Computed values

Q: What does DD-r2SCANH with spin-orbit coupling give for Cs2 Li1 P1 S4 [C2/c]?
A: The calculated energy band gap is 5.27 eV.

Q: What does r²SCAN give for rhombohedral Ba₂BiSbO₆?
A: The density ρ is 7.41 g cm⁻³, the energy above the lowest-energy combination of other phases is -50 meV per atom and the cohesive energy Ec is 4.83 eV atom⁻¹.

Task: estimate the r2SCAN+SOC result for ZrTe (zirconium monotelluride) [P6̄m2] (ε = +2.4% along [0001], all other strain components zero).
Answer: strain energy Es 8.125 meV per atom and σ_uniaxial (tensile > 0) 4.409 GPa

Task: estimate the GGA-PBEsol result for Nb13 Ti4 [I4/m].
Answer: density ρ 7.93 g cm⁻³ and total density of states (TDOS) at EF 1.85 per eV per atom

Task: estimate the r²SCAN result for ordered FeAs₀.₇₅P₀.₂₅ [Pm].
Answer: density ρ 7.46 g cm⁻³, energy above the lowest-energy combination of other phases 34 meV per atom, cohesive energy Ec 4.00 eV atom⁻¹ and total density of states (TDOS) at EF 0.08 per eV per atom

Q: What does GGA-PBE give for Cr5 Fe2 S8 [P3̄m1]?
A: The density ρ is 4.45 g cm⁻³, the energy above the lowest-energy combination of other phases is 71 meV per atom, the cohesive energy Ec is 4.23 eV atom⁻¹ and the total density of states (TDOS) at EF is 0.34 per eV per atom.

Q: What does r²SCAN give for the (010) surface of Al4As3Sb [Cm] (4.1 Å film)?
A: The average nearest-neighbour interatomic distance is 2.419 angstrom, the geometric slab thickness excluding atomic radii is 3.113 angstrom and the smallest interatomic separation is 2.384 angstrom.

Task: estimate the GGA-PBEsol result for B11 TiAu [P4/nmm].
Answer: basal-plane resistivity due to electron-phonon scattering at 300 K 12.54 uOhm cm, ρc (phonon-limited, 300 K) 29.82 uOhm cm, electron-phonon coupling constant λ 0.230 and 300 K electron mean free path 9.111 nm

Q: What does HSEsol give for CsCu2As [Fd-3m]?
A: The volume per atom is 34.3 Å³ per atom.

Task: estimate the r²SCAN result for Ba3Sc2O5S [P4/mmm].
Answer: volume per atom 17.9 Å³ per atom

Q: What does GGA-PBEsol give for L10 titanium aluminide?
A: The resistivity ρ at 300 K is 19.7 uOhm cm.
When TiAl (phase not stated) is measured, the resistivity is 48.5 μΩ cm (fused sample).

Task: estimate the r²SCAN result for LiPtH3 [Pm-3m].
Answer: net spin moment 0.00 μB/atom

Task: estimate the PBE+D3(BJ) result for the (10-10) surface of lonsdaleite (C) [P63/mmc] (6.5 Å film, hydrogen-capped).
Answer: valence band maximum below the vacuum level 3.23 eV

Q: What does r²SCAN give for Ta1 Ti1 W2 [P4mm]?
A: The formation energy from the elements is 0.00 eV atom⁻¹.

Task: estimate the r²SCAN result for L12 Pt₃Sn.
Answer: volume per atom 16.3 Å³ per atom
As measured, Pt3Sn (Pm-3m) has a volume of 16.00 Å³/atom (diffraction).

Task: estimate the GGA-PBEsol result for fluorite-type PtAl2 [Fm-3m].
Answer: volume per atom 17.0 Å³ per atom
As measured, it has a volume of 17.20 Å³/atom (diffraction).